AuSnF3 (gold tin fluoride) [P-1, #2] / PET-MAD, harmonic, at constant volume, on a structure that the potential relaxed and DFT didn't / harmonic vibrational heat capacity at T = 298 K using a machine-learning force field (MLFF) 110.0 J/(mol K)
Na3LiU2S6 (sodium lithium uranium sulfide) [C2/m, #12] / r²SCAN / hull distance 3 meV/atom / cohesive energy E_c 4.50 eV per atom / electronic density of states at the Fermi level N(E_F) 0.18 per eV per atom / bare electronic specific heat coefficient γ 5.0 mJ/(mol K²) / ρ 4.57 g/cm³ / spin-orbit-corrected formation energy per atom -1.715 eV per atom
B6O (boron suboxide) [Cmcm, #63] / r²SCAN / phonon contribution to the entropy (T = 50 K) 0.0 J/(mol K) / phonon contribution to the entropy (T = 100 K) 2.1 J/(mol K) / phonon contribution to the entropy (T = 200 K) 14.0 J/(mol K) / phonon contribution to the entropy (T = 298 K) 35.0 J/(mol K) / phonon contribution to the entropy (T = 600 K) 107.8 J/(mol K) / phonon contribution to the entropy (T = 1000 K) 182.0 J/(mol K); vs lab value: B0.857143O0.142857 (alloy, R-3m): standard entropy 5.621 J/(mol K) (298.15 K)
LaYCuAg intermetallic [P4mm, #99] / r²SCAN / hull distance 30 meV/atom / cohesive energy E_c 3.93 eV per atom / electronic density of states at the Fermi level N(E_F) 0.72 per eV per atom / bare electronic specific heat coefficient γ 6.80 mJ/(mol K²) / ρ 6.91 g/cm³